We ran GW (G0W0 from r²SCAN) on BiSe2 in C2/m and found that its calculated band gap is 1.12 eV.

When pyrochlore PbSnO3 (at 6 GPa) is calculated with HISS, the calculated band gap is 0.00 eV. Experimentally, PbSnO3 (Fd-3m) at ambient pressure has a band gap of 2.8 eV (powder, UV-vis diffuse reflectance).

When the (100) surface of InAlAsSb in Pmmn (17.5 Å film) is calculated with HISS, the calculated band gap is 0.00 eV.

When Mg2ZnN2 in I4/mmm (at 8 GPa) is calculated with LC-ωPBE, the calculated band gap is 6.05 eV.

When RbLuMnSe3 in Cmcm is calculated with hybrid DFT (HSE06), the calculated band gap is 3.03 eV.

We ran DFT (r2SCAN) on ScPd3Zn2 in Cmmm and found that its calculated band gap is 0.00 eV.

When CaY3Al8 in R3m (-3% (0001) biaxial strain, out-of-plane dimension fixed) is calculated with r²SCAN+rVV10, the calculated band gap is 0.00 eV.

When CdZn3Se4 in R3m (+2.4% (11-20) biaxial strain, out-of-plane dimension fixed) is calculated with DFT (r2SCAN), the calculated band gap is 1.14 eV. When CdZn3Se4 (alloy, F-43m) is measured, the band gap is 2.46 eV (film, 15 K, photoluminescence).

We ran DFT (PBEsol) on monoclinic MoO2 and found that its calculated band gap is 0.00 eV.

We ran DFT (r2SCAN) on Ba6PdPt2Au in R3 and found that its calculated band gap is 0.00 eV.

We ran DFT (PBEsol) on the (11-20) surface of La2NiZnO6 in R-3 (d_slab = 5.5 Å) and found that its calculated band gap is 0.29 eV.

We ran hybrid DFT (HSE06) on ZnSnSbP in I2_12_12_1 and found that its calculated band gap is 0.51 eV.

We ran r²SCAN+U on CrTi(PO4)2 in P1 and found that its calculated band gap is 0.80 eV.

When Mn2FeCo4Ni5 in Pmm2 ((001)-plane biaxial strain: -1.5%) is calculated with PBEsol+DMFT, the calculated band gap is 0.00 eV.

When CsCuTeBr6 in C2 is calculated with hybrid DFT (HSE06), the calculated band gap is 2.21 eV.

When Sr6In3Al in P2_1/m is calculated with DFT (r2SCAN), the calculated band gap is 0.00 eV.